Simulation summary

hybrid DFT (HSE06) run on Ag2PdIrF8 (P-1) finished: magnitude of the largest Ir magnetic moment within atomic spheres = 0.52 Bohr magnetons
hybrid DFT (HSE06) run on Ac₄Cu₃MnO₁₂ (Im3̄m, cubic) finished: magnitude of the largest Mn magnetic moment within atomic spheres = 2.86 Bohr magnetons, magnitude of the largest Cu magnetic moment within atomic spheres = 0.92 Bohr magnetons, magnitude of the largest O magnetic moment within atomic spheres = 0.12 Bohr magnetons
hybrid DFT (HSE06) run on C35H24Cu2N2O14 (P-1) finished: magnitude of the largest Cu magnetic moment within atomic spheres = 0.76 Bohr magnetons
hybrid DFT (HSE06) run on RbTl₂MnCl₅ (I4/mcm, tetragonal) finished: magnitude of the largest Mn magnetic moment within atomic spheres = 4.32 Bohr magnetons
hybrid DFT (HSE06) run on PbCdMnCl₆ (P3̄1c, trigonal) finished: magnitude of the largest Mn magnetic moment within atomic spheres = 4.50 Bohr magnetons
hybrid DFT (HSE06) run on Ag₂Cl₂F (Cc, monoclinic) finished: magnitude of the largest Ag magnetic moment within atomic spheres = 0.29 Bohr magnetons, magnitude of the largest Cl magnetic moment within atomic spheres = 0.22 Bohr magnetons
hybrid DFT (HSE06) run on Cs2LiTiCl6 (Immm) finished: magnitude of the largest Ti magnetic moment within atomic spheres = 0.83 Bohr magnetons
hybrid DFT (HSE06) run on FrMn₂F₆ (Fd3̄m, cubic) finished: magnitude of the largest Mn magnetic moment within atomic spheres = 3.88 Bohr magnetons
hybrid DFT (HSE06) run on FeInCr₂O₈ (C2/m, monoclinic) finished: magnitude of the largest Fe magnetic moment within atomic spheres = 3.96 Bohr magnetons, magnitude of the largest Cr magnetic moment within atomic spheres = 0.70 Bohr magnetons
hybrid DFT (HSE06) run on CaCdCoF6 (P-31c) finished: magnitude of the largest Co magnetic moment within atomic spheres = 2.66 Bohr magnetons
hybrid DFT (HSE06) run on BaYCu₂O₅ (P4/mmm, tetragonal) finished: magnitude of the largest Cu magnetic moment within atomic spheres = 0.80 Bohr magnetons, magnitude of the largest O magnetic moment within atomic spheres = 0.38 Bohr magnetons
hybrid DFT (HSE06) run on CaLa₂RhO₆ (P2₁/c, monoclinic) finished: magnitude of the largest Rh magnetic moment within atomic spheres = 0.59 Bohr magnetons
hybrid DFT (HSE06) run on Ca₂TbUO₆ (R3, rhombohedral) (remark: 4f moments left out) finished: magnitude of the largest U magnetic moment within atomic spheres = 0.89 Bohr magnetons
hybrid DFT (HSE06) run on Bi2Fe4O9 (Pbam) finished: magnitude of the largest Fe magnetic moment within atomic spheres = 4.00 Bohr magnetons, magnitude of the largest O magnetic moment within atomic spheres = 0.18 Bohr magnetons [experiment: ordered moment 3.73 μB (single crystal, for Fe, 15 K, single-crystal neutron diffraction)]
hybrid DFT (HSE06) run on Rb₂TaBr₅Cl (I4mm, tetragonal) finished: magnitude of the largest Ta magnetic moment within atomic spheres = 0.54 Bohr magnetons
hybrid DFT (HSE06) run on KNaN (C2/m, monoclinic) finished: magnitude of the largest N magnetic moment within atomic spheres = 0.20 Bohr magnetons
hybrid DFT (HSE06) run on NaAlVF₆ (P3̄1c, trigonal) finished: magnitude of the largest V magnetic moment within atomic spheres = 2.29 Bohr magnetons
hybrid DFT (HSE06) run on BiCoO₃ (Pnma, orthorhombic) finished: magnitude of the largest Co magnetic moment within atomic spheres = 3.00 Bohr magnetons [experiment: BiCoO3 (tetragonal, P4mm): ordered moment 2.93 μB (for Co, 300 K)]
hybrid DFT (HSE06) run on K₂LiCu₂Cl₆ (C2/m, monoclinic) finished: magnitude of the largest Cu magnetic moment within atomic spheres = 0.33 Bohr magnetons
hybrid DFT (HSE06) run on TaTe2 (Fmm2) finished: magnitude of the largest Ta magnetic moment within atomic spheres = 0.53 Bohr magnetons
hybrid DFT (HSE06) run on TlCo(SO4)2 (C2/m) finished: magnitude of the largest Co magnetic moment within atomic spheres = 3.15 Bohr magnetons
hybrid DFT (HSE06) run on V₃O₂F₆ (P1̄, triclinic) finished: magnitude of the largest V magnetic moment within atomic spheres = 1.56 Bohr magnetons
hybrid DFT (HSE06) run on Li2Mn(HPO4)(PO4) (P21) finished: magnitude of the largest Mn magnetic moment within atomic spheres = 3.34 Bohr magnetons
hybrid DFT (HSE06) run on TlCaUCl₆ (P3̄1c, trigonal) finished: magnitude of the largest U magnetic moment within atomic spheres = 2.72 Bohr magnetons